Calculated properties

According to r2SCAN, Ba3Nb2O8 in R-3 has a formation enthalpy of -3.16 eV/atom.
At the rev-vdW-DF2 level, Zn4IrCu in I4/mmm shows a formation enthalpy of -0.18 eV/atom.
According to DD-r2SCANH with spin-orbit coupling, Cd(OH)Cl in P63mc has a calculated bandgap of 5.49 eV.
According to r2SCAN with hybrid band edges, amorphous HfO2 on 4H-SiC(0001) (remark: a learned potential made the glass; this method failed its lab check) has a valence band discontinuity (barrier for holes) of 2.10 eV and an internal photoemission threshold of 3.93 eV. As measured, the interface of SiC with HfO2 (amorphous) has a valence band offset of 1.74 eV (in size, film, approximate).
At the r2SCAN level, AuIn2 in Pnma shows a cell length a of 7.522 Å, a lattice constant b of 4.174 Å, a c lattice constant of 8.617 Å, a density ρ of 10.47 g/cm³, an average distance from each atom to its closest neighbor of 2.823 Å and a minimum first-shell distance around Au of 2.750 Å. Experimentally, AuIn2 (Fm-3m) has a density of 10.3 g/cm³.
At the r2SCAN+U+rVV10 level, AgCrSnCl6 in P312 shows a Cr-site μ_spin magnitude (incl. SOC) of 2.78 Bohr magnetons.
According to r2SCAN, Sc3RuAl2 in P4/mmm has a partial DOS of Sc 3d states at EF per eV and Sc atom of 0.41, a partial DOS of Ru 4d states at EF per eV and Ru atom of 0.13 and a partial DOS of Al 3p states at EF per eV and Al atom of 0.17.
According to r2SCAN, CoSi/Si(111), with interfacial Pd has a specific interfacial energy of 1.21 J/m2.
At the r2SCAN level, BaCa2MgCu in P4/mmm shows a partial DOS of Ba 5d states at EF per eV and Ba atom of 1.38, a partial DOS of Ca 3d states at EF per eV and Ca atom of 0.45 and a partial DOS of Cu 3d states at EF per eV and Cu atom of 0.048.
At the HSE06 with spin–orbit coupling level, InAs0.25P0.75/In0.3125Al0.6875As on InP(001) shows a ΔEc (In0.3125Al0.6875As relative to InAs0.25P0.75) of 0.604 eV, a ΔEv (InAs0.25P0.75 relative to In0.3125Al0.6875As) of 0.011 eV, a calculated energy gap of InAs0.25P0.75 of 1.094 eV and a calculated energy gap of In0.3125Al0.6875As of 1.709 eV.
According to LDA, FeNi5Ga2 in I4/mmm (remark: doubtful: it includes the strain energy of another functional's geometry) has an alloy formation enthalpy from the Pm-3m parent compounds Fe3Ga and Ni3Ga of 33.07 meV atom⁻¹.
According to PET-MAD-S 1.6 (machine-learned potential), Ge_P in NiAs-type AlP (on 1 of 24 sublattice sites) has a substitution energy of 1.63 eV.
At the HISS level, CrSnO2 in P63/mmc (ε_biax = +1.5% in the (11-20) plane) shows a mean atomic volume of 13.3 Å3/atom.
At the r2SCAN level, CdPd3O4 in Pm-3n shows an EFG tensor eigenvalue Vzz for Cd of 0.00 ×10²¹ V/m², an EFG tensor eigenvalue Vzz for O of -8.71 ×10²¹ V/m², a (Vxx − Vyy)/Vzz at the O site of 0.00, a magnitude of the O quadrupole coupling constant of 5.39 MHz and a highest O NQR frequency of 1.62 MHz.
At the r2SCAN level, IrPS in Pca21 shows a formation enthalpy of -0.89 eV/atom.
At the Boltzmann equation in PET-MAD, on a structure that the potential relaxed and DFT didn't level, Be2TeS in I-42d (temperature: 300) shows an off-diagonal fraction κOD/κL at 300 K (phonon Boltzmann transport, MLFF) of 0.00 %, a MLIP-BTE ratio of four-phonon to total scattering for heat-conducting modes at T = 300 K of 4.0 %, a phonon MFP at 50% of cumulative κL at 300 K from the Boltzmann transport equation with an MLIP of 312.9 nm, a κph(300 K) along a from Boltzmann transport with a machine-learned force field of 31.40 W m⁻¹ K⁻¹, a BTE-calculated LTC along the b axis at 300 K using a machine-learning force field (MLFF) of 31.40 W m⁻¹ K⁻¹ and a c-axis κ_lat at 300 K from Boltzmann transport with a machine-learned force field of 30.22 W m⁻¹ K⁻¹.
At the LC-ωPBE level, BaP2HfO6 in R-3 shows a calculated bandgap of 9.12 eV.
At the r2SCAN level, Nb2MoSb in Ama2 shows a calculated bandgap of 0.00 eV.
At the PBEsol level, L10 NbIr (ε_biax = -1.6% in the (110) plane) shows a lowest optical-branch frequency at the BZ center (negative for an imaginary mode) of 150.7 cm⁻¹.
At the MACE-MPA-0+D3(BJ) (machine-learned potential) level, Sr2Sc2Si2PN5 in P1 shows a lowest optical-branch frequency at the BZ center (negative for an imaginary mode) of 89.55 cm⁻¹.
At the r2SCAN+rVV10 level, PbY5Te4 in I4/m shows an optical reflectivity R at 450 nm of 31 %, an optical reflectivity R at 550 nm of 35 %, an optical reflectivity R at 633 nm of 32 % and an optical reflectivity R at 650 nm of 31 %.
At the r2SCAN+rVV10 level, C8H20I4N2O2Pb in C2/c shows a me* of 0.43 m_e.
At the r2SCAN+rVV10 with HSE06 band edges level, orthorhombic ScAlO3(100) on cubic GaAs(110) shows a ΔEv (ScAlO3 relative to GaAs) of -3.63 eV and a ΔEc (ScAlO3 relative to GaAs) of 1.60 eV.
At the WC level, VPd2Cu in I4/mmm (remark: doubtful: it includes the strain energy of another functional's geometry) shows a formation enthalpy of -0.21 eV/atom.
According to r2SCAN+U+rVV10, FeIrCl6 in P-31c has an E_hull of 0.0 meV atom⁻¹, a density ρ of 4.28 g/cm³ and a ΔHf (incl. SOC) of -0.880 eV/atom.
According to r2SCAN, thortveitite-type In2Si2O7 has a pressure coefficient of the highest-frequency mode of 5.4 cm-1/GPa, a Grüneisen parameter of the highest-frequency mode of 0.79, a minimum mode Grüneisen parameter for frequencies at or above 50 cm-1 of -2.9 and a modulus of volume elasticity of 168 GPa.
At the r2SCAN+rVV10 level, a cubic Li2Se(110)/tetragonal PrOBr(001) junction shows a work of separation of 0.36 J/m2, a shortest nearest-neighbor distance across the interface of 2.57 Å and a dipole potential step across the interface of 0.00 eV.
According to r2SCAN, YMgGa in P-62m has a mean atomic volume of 22.5 Å3/atom. When it is measured, the volume is 22.47 Å³/atom (293 K, diffraction).
According to r2SCAN, CaMn2Ga9 in P6/mmm has an antiferromagnetic transition temperature of 533 K.
According to r2SCAN+rVV10, a (112) slab of SiTe2 in I-42d has a surface energy σ of 0.53 J/m2.
At the r2SCAN level, Ba2SrCaPt in P4/mmm shows a partial DOS of Ba 5d states at EF per eV and Ba atom of 0.69, a partial DOS of Sr 4d states at EF per eV and Sr atom of 0.47, a partial DOS of Ca 3d states at EF per eV and Ca atom of 0.57 and a partial DOS of Pt 5d states at EF per eV and Pt atom of 0.049.
At the r2SCAN+rVV10 and r2SCAN level, Mg2CdTe3 in Cc (remark: signs depend on the cell's orientation) shows a piezoelectric constant e11 of 0.11 C/m², a piezoelectric constant e12 of -0.11 C/m², a piezoelectric constant e13 of 0.00 C/m², a piezoelectric constant e15 of 0.08 C/m², a piezoelectric constant e24 of 0.08 C/m² and a piezoelectric constant e26 of -0.10 C/m².